Calculated properties

Crystal; Space group; expt.; Theory; Result
Al₂In₂Sr; I4/mmm; -; r2SCAN; "E_above_hull 74 meV/atom; cohesive energy E_c 3.05 eV atom⁻¹; total DOS at the Fermi energy 0.24 per eV per atom; bare linear specific-heat coefficient γ_b 2.80 mJ/(mol K²); density 4.86 g/cm3"
La₃MgY₂; P4/mmm; -; r2SCAN; "E_above_hull 38 meV/atom; cohesive energy E_c 3.64 eV atom⁻¹; total DOS at the Fermi energy 0.83 per eV per atom; bare linear specific-heat coefficient γ_b 11.70 mJ/(mol K²); density 4.94 g/cm3"
ordered TiTa₀.₈Nb₀.₂; C2/m; -; r2SCAN; "E_above_hull 74 meV/atom; cohesive energy E_c 6.10 eV atom⁻¹; total DOS at the Fermi energy 1.42 per eV per atom; bare linear specific-heat coefficient γ_b 6.68 mJ/(mol K²); density 9.91 g/cm3; energy of formation including the spin-orbit interaction 0.066 eV atom⁻¹"
InIrMg; P4₂/mmc; -; r2SCAN; "E_above_hull 0.0 meV/atom; cohesive energy E_c 4.16 eV atom⁻¹; total DOS at the Fermi energy 0.30 per eV per atom; bare linear specific-heat coefficient γ_b 2.16 mJ/(mol K²); density 8.99 g/cm3; energy of formation including the spin-orbit interaction -0.396 eV atom⁻¹"
LaSi₆Y₂; P6/mmm; -; r2SCAN; "E_above_hull 82 meV/atom; cohesive energy E_c 5.05 eV atom⁻¹; total DOS at the Fermi energy 0.65 per eV per atom; bare linear specific-heat coefficient γ_b 13.77 mJ/(mol K²); density 4.49 g/cm3"
AlGe; Cm; -; r2SCAN; "E_above_hull 106 meV/atom; cohesive energy E_c 3.63 eV atom⁻¹; total DOS at the Fermi energy 0.22 per eV per atom; bare linear specific-heat coefficient γ_b 1.04 mJ/(mol K²); density 4.11 g/cm3"
Nb₂ScSi₂; P4/mbm; -; r2SCAN; "E_above_hull 34 meV/atom; cohesive energy E_c 6.01 eV atom⁻¹; total DOS at the Fermi energy 0.42 per eV per atom; bare linear specific-heat coefficient γ_b 4.95 mJ/(mol K²); density 5.80 g/cm3"
CrSn₃V₁₂; Pmmm; -; r2SCAN; "E_above_hull 39 meV/atom; cohesive energy E_c 4.40 eV atom⁻¹; total DOS at the Fermi energy 0.84 per eV per atom; bare linear specific-heat coefficient γ_b 31.8 mJ/(mol K²); density 7.20 g/cm3; energy of formation including the spin-orbit interaction -0.071 eV atom⁻¹"
AuBa₄Pd; C2/c; -; r²SCAN+rVV10; "E_above_hull 28 meV/atom; cohesive energy E_c 3.31 eV atom⁻¹; total DOS at the Fermi energy 0.80 per eV per atom; bare linear specific-heat coefficient γ_b 11.28 mJ/(mol K²); density 5.13 g/cm3; energy of formation including the spin-orbit interaction -0.440 eV atom⁻¹"
CrPd5Zn2; Pbam; -; r2SCAN; "E_above_hull 54 meV/atom; cohesive energy E_c 3.71 eV atom⁻¹; total DOS at the Fermi energy 0.46 per eV per atom; bare linear specific-heat coefficient γ_b 8.64 mJ/(mol K²); density 10.23 g/cm3"
Ga₂Mn; P4/mmm; -; r2SCAN; "E_above_hull 19 meV/atom; cohesive energy E_c 3.13 eV atom⁻¹; total DOS at the Fermi energy 0.50 per eV per atom; bare linear specific-heat coefficient γ_b 3.54 mJ/(mol K²); density 6.60 g/cm3"
HfAuAl; P-6m2; -; r2SCAN; "E_above_hull 30 meV/atom; cohesive energy E_c 5.06 eV atom⁻¹; total DOS at the Fermi energy 0.43 per eV per atom; bare linear specific-heat coefficient γ_b 3.03 mJ/(mol K²); density 12.38 g/cm3; energy of formation including the spin-orbit interaction -0.627 eV atom⁻¹"
AlAu₄SrZn₂; R3̄m; -; r2SCAN; "E_above_hull 92 meV/atom; cohesive energy E_c 3.19 eV atom⁻¹; total DOS at the Fermi energy 0.35 per eV per atom; bare linear specific-heat coefficient γ_b 6.56 mJ/(mol K²); density 10.93 g/cm3; energy of formation including the spin-orbit interaction -0.450 eV atom⁻¹"
Co₄Hf₅Pt; P4/mmm; -; r2SCAN; "E_above_hull 46 meV/atom; cohesive energy E_c 6.17 eV atom⁻¹; total DOS at the Fermi energy 0.55 per eV per atom; bare linear specific-heat coefficient γ_b 13.0 mJ/(mol K²); density 13.38 g/cm3; energy of formation including the spin-orbit interaction -0.534 eV atom⁻¹"
Zr4W2Ga3C3; C2/c; -; r2SCAN; "E_above_hull 22 meV/atom; cohesive energy E_c 6.49 eV atom⁻¹; total DOS at the Fermi energy 0.30 per eV per atom; bare linear specific-heat coefficient γ_b 8.4 mJ/(mol K²); density 8.88 g/cm3; energy of formation including the spin-orbit interaction -0.646 eV atom⁻¹"
La6Rh3Pd; P21/m; -; r2SCAN; "E_above_hull 21 meV/atom; cohesive energy E_c 5.08 eV atom⁻¹; total DOS at the Fermi energy 0.76 per eV per atom; bare linear specific-heat coefficient γ_b 17.8 mJ/(mol K²); density 7.10 g/cm3"
Au₂Ga₄Y; Pnma; -; r2SCAN; "E_above_hull 8 meV/atom; cohesive energy E_c 3.70 eV atom⁻¹; total DOS at the Fermi energy 0.25 per eV per atom; bare linear specific-heat coefficient γ_b 4.06 mJ/(mol K²); density 9.80 g/cm3; energy of formation including the spin-orbit interaction -0.538 eV atom⁻¹"
Mn2Zn; I4/mmm; -; r2SCAN; "E_above_hull 0.0 meV/atom; cohesive energy E_c 2.74 eV atom⁻¹; total DOS at the Fermi energy 0.63 per eV per atom; bare linear specific-heat coefficient γ_b 4.44 mJ/(mol K²); density 6.80 g/cm3"
FeHf₂Zr₆; P6̄2m; -; r2SCAN; "E_above_hull 100 meV/atom; cohesive energy E_c 5.68 eV atom⁻¹; total DOS at the Fermi energy 1.20 per eV per atom; bare linear specific-heat coefficient γ_b 25.47 mJ/(mol K²); density 8.11 g/cm3; energy of formation including the spin-orbit interaction 0.039 eV atom⁻¹"
Hf₆MoZn₅; Cmmm; -; r2SCAN; "E_above_hull 0.0 meV/atom; cohesive energy E_c 4.51 eV atom⁻¹; total DOS at the Fermi energy 0.63 per eV per atom; bare linear specific-heat coefficient γ_b 17.8 mJ/(mol K²); density 11.58 g/cm3; energy of formation including the spin-orbit interaction -0.245 eV atom⁻¹"
CuPd₂Zn₆; P6/mmm; -; r2SCAN; "E_above_hull 94 meV/atom; cohesive energy E_c 2.57 eV atom⁻¹; total DOS at the Fermi energy 0.32 per eV per atom; bare linear specific-heat coefficient γ_b 6.84 mJ/(mol K²); density 9.00 g/cm3"
AgCuZn₆; P4/mmm; -; r2SCAN; "E_above_hull 48 meV/atom; cohesive energy E_c 1.97 eV atom⁻¹; total DOS at the Fermi energy 0.19 per eV per atom; bare linear specific-heat coefficient γ_b 3.52 mJ/(mol K²); density 8.39 g/cm3"
NSb₃Sc₅; P6₃/mcm; -; r2SCAN; "E_above_hull 65 meV/atom; cohesive energy E_c 4.84 eV atom⁻¹; total DOS at the Fermi energy 0.65 per eV per atom; bare linear specific-heat coefficient γ_b 13.86 mJ/(mol K²); density 5.58 g/cm3; energy of formation including the spin-orbit interaction -1.224 eV atom⁻¹"
RuTe₂; C2/m; "RuTe2 (Pa-3): formation enthalpy -121.1 kJ/mol (powder, 298.15 K, Knudsen effusion mass spectrometry at 860-1030 K); RuTe2 (pyrite, Pa-3): density 9.066 g/cm³"; r²SCAN+rVV10; "E_above_hull 147 meV/atom; cohesive energy E_c 4.17 eV atom⁻¹; total DOS at the Fermi energy 0.26 per eV per atom; bare linear specific-heat coefficient γ_b 1.80 mJ/(mol K²); density 7.96 g/cm3; energy of formation including the spin-orbit interaction -0.260 eV atom⁻¹"